DFT results

DD-RSH-CAM run on PbGeSO6 (space group P312) finished: calculated direct band gap = 5.802 eV
DFT-r2SCAN run on CeRhSn (space group P-62m) finished: nearest-neighbour bond length d(Rh–Sn) = 2.77 Å, nearest-neighbour bond length d(Ce–Rh) = 3.04 Å
DFT-r2SCAN run on LiCu5F12 (space group Cmmm) finished: net spin moment = 0.33 μB per atom
an estimate of Ce³⁺'s light (r²SCAN+U ΔSCF and a learned potential's force constants) run on Ca2BN2H (space group Pnma) finished: estimated Stokes shift of the Ce³⁺ emission = 0.49 eV, estimated bandwidth of each component of the Ce³⁺ emission doublet at 300 K = 303 meV
DFT-r2SCAN run on Ca2Pd (space group Pnma) finished: absorption cross section per unit volume of a small sphere in water from 400 to 700 nm = 38 μm²/μm³, absorption cross section per unit volume of a small sphere in water from 700 to 1350 nm = 5.2 μm²/μm³
DFT-r2SCAN run on MgCdSe2 (space group P-4m2) finished: slope of the VB edge energy vs. temperature at T = 300 K in a fixed cell = 0.33 meV/K, zero-point shift ΔE_VBM without lattice expansion = 56 meV, valence band edge shift at 300 K (fixed lattice) = 127 meV
PET-MAD-S 1.6 (machine-learned potential) run on Ta2Nb2C3 (space group C2/m) finished: lowest zone-center optical phonon frequency (negative if imaginary) = 121.3 1/cm
DFT-r2SCAN run on cesium hexachlorocerate(IV) (space group Fm-3m) finished: net spin moment = 0.00 μB per atom
r²SCAN+U run on Mg3Ni3PtO8 (space group R-3m) (remark: without LO-TO splitting) finished: highest Γ-point phonon frequency = 612 1/cm
DFT-r2SCAN run on Sc3Ta2Pb2B8 (space group Immm) finished: E_f = -0.74 eV atom⁻¹
HSE06+SOC run on Ga0.5625In0.4375As/AlAs grown on In0.375Al0.625As(001) finished: conduction band lineup (second layer measured from the first layer) = 0.547 eV, valence band lineup (first layer measured from the second layer) = 0.472 eV, calculated band gap Eg of the first layer = 0.719 eV, calculated band gap Eg of the second layer = 1.74 eV
HSE06+SOC run on K4ZnP2 (space group R-3m), holes finished: thermopower S with 1e+18 carriers/cm³ at 900 K = 821 μV/K, thermopower S with 1e+19 carriers/cm³ at 900 K = 624 μV/K, thermopower S with 1e+20 carriers/cm³ at 900 K = 425 μV/K, thermopower S with 1e+21 carriers/cm³ at 900 K = 224 μV/K
SevenNet-l3i5 (machine-learned potential) run on Pu4SeS3 (space group Pm-3m) finished: atomic volume = 22.8 Å³ per atom
r²SCAN+U shifted to the HSE06 gap run on LiSrCrF6 (space group P312) finished: long-wavelength limit of the optical refractive index n∞ = 1.46, optical dielectric constant = 2.13, refractive index at a wavelength of 589 nm = 1.47, optical birefringence (λ → ∞) = 0.001, birefringence at 589 nm = 0.001, Abbe number = 81
DFT-r2SCAN run on Y3CoNi8 (space group R-3m) finished: density of states at the Fermi energy = 0.93 per eV per atom
r²SCAN+rVV10 run on Pb2InNpCl8 (space group P2/m) finished: hull distance = 101 meV atom⁻¹, cohesive energy = 3.67 eV atom⁻¹, calculated density = 4.59 g/cm3, DFT+SOC formation energy = -1.575 eV atom⁻¹